{"formula": "CdMg₂N₂", "sg": "I4/mmm, #139", "xc": "r2SCAN meta-GGA", "shear modulus [GPa]": 28, "Young's modulus [GPa]": 76}
{"formula": "CdIn₄P₄S", "sg": "R3m, #160", "xc": "r²SCAN+rVV10 shifted to the HSE06 gap", "calculated onset above band gap [eV]": 0.12, "onset of direct absorption at 10 per μm [eV]": 2.76, "direct absorption at 589 nm [per μm]": 4.7, "efficiency of an ideal solar cell 0.5 μm thick by direct absorption [%]": 29.1}
{"formula": "Cd2GeP4", "sg": "Pnma", "case": "interstitial H", "xc": "r²SCAN with HSE06 band edges", "transition level above valence band (+1/-1) [eV]": 0.98, "transition level below conduction band (+1/-1) [eV]": 0.29}
{"formula": "GeTe", "sg": "Pmmn", "xc": "HSE06 hybrid DFT", "calculated least direct gap [eV]": 0.51, "calculated band gap with spin-orbit coupling [eV]": 0.46, "calculated least direct gap with spin-orbit coupling [eV]": 0.47, "experiment": "GeTe (R3m): optical gap 0.8 eV (crystalline, approximate absorption edge, probably Burstein-shifted above the true gap)"}
{"formula": "BeCdS₂", "sg": "Pna2₁, #33", "case": "at 300 kelvin", "xc": "r2SCAN meta-GGA", "frequency below which heat is carried (50%) [cm-1]": 38, "frequency below which heat is carried (90%) [cm-1]": 72}
{"formula": "double perovskite Ba₂MgMoO₆", "xc": "r2SCAN meta-GGA", "field gradient Vzz (Ba) [×10²¹ V/m²]": 0.00, "field gradient Vzz (Mg) [×10²¹ V/m²]": 0.00, "field gradient Vzz (Mo) [×10²¹ V/m²]": 0.00, "field gradient Vzz (O) [×10²¹ V/m²]": 1.32, "field gradient's asymmetry (O)": 0.00, "quadrupole coupling size (O) [MHz]": 0.817}
{"formula": "BaClFMnO₄P", "sg": "P2₁/c, #14", "xc": "r²SCAN+U", "shear modulus [GPa]": 41.7, "Young's modulus [GPa]": 107, "Poisson ratio": 0.28, "density [g/cm³]": 4.24, "hydrostatic bulk modulus [GPa]": 78.0, "universal anisotropy index": 0.82}
{"formula": "wolframite-type MgO₄W", "case": "gap: HSE06, wavelength: 589, thickness: 500", "xc": "r2SCAN meta-GGA", "calculated Kane energy of the transition across the least direct gap [eV]": 1.17}
{"formula": "TaPd5", "sg": "Cmmm", "xc": "r2SCAN meta-GGA", "unscreened plasma energy of free electrons [eV]": 3.90, "least unscreened plasma energy over polarisations [eV]": 3.00, "lowest plasmon [eV]": 9.12, "sunlight absorbed by an opaque piece [%]": 40, "daylight through a 10 nm film [%]": 13, "width of hyperbolic range [eV]": 0.00}
{"formula": "Hf₃NSi", "sg": "Cmcm, #63", "xc": "r2SCAN meta-GGA", "shear modulus [GPa]": 111, "Young's modulus [GPa]": 277, "Poisson ratio": 0.25, "density [g/cm³]": 12.1, "hydrostatic bulk modulus [GPa]": 185, "universal anisotropy index": 0.48}
{"formula": "RbCa2NpO6", "sg": "R3", "xc": "r2SCAN meta-GGA", "hole mass (in the ab plane) [m_e]": 9.1, "hole mass (along c) [m_e]": 7.5}
{"formula": "F₆Hg₃Os", "sg": "C2/m, #12", "xc": "r²SCAN+rVV10", "sizes of spin moments (with spin-orbit coupling, Os) [μB]": 1.36}
{"formula": "Pt₂S₂Se₄Sn", "sg": "C2/m, #12", "case": "nanosheet, 2-layer", "xc": "HSE06+D3", "cleavage energy [J/m²]": 0.29}
{"formula": "Ba₂SSe", "sg": "R3̄m, #166", "case": "selenium self-interstitial (Seᵢ)", "xc": "r²SCAN+rVV10 with HSE06 band edges", "transition level above valence band (+2/0) [eV]": 0.64, "transition level below conduction band (+2/0) [eV]": 2.27}
{"formula": "MnP-type PdSi", "xc": "r2SCAN meta-GGA", "mean linear thermal expansion at 300 K [ppm/K]": 10.0, "fully quasi harmonic thermal expansion at 300 K [ppm/K]": 10.6, "mean Gruneisen parameter at 300 K": 1.84, "thermal pressure at 300 K [MPa/K]": 4.7, "zero point swelling [% of volume]": 0.49, "volume at 300 K [Å³/atom]": 14.92, "experiment": "linear thermal expansion coefficient 16 10⁻⁶/K, volume 14.65 Å³/atom (diffraction)"}
{"formula": "BaBi₂O₄", "sg": "C2/m, #12", "case": "(100)-oriented surface, top layer Bi, then O, from the bulk band edges", "xc": "HSE06 hybrid DFT", "surface ionization energy [eV]": 5.27}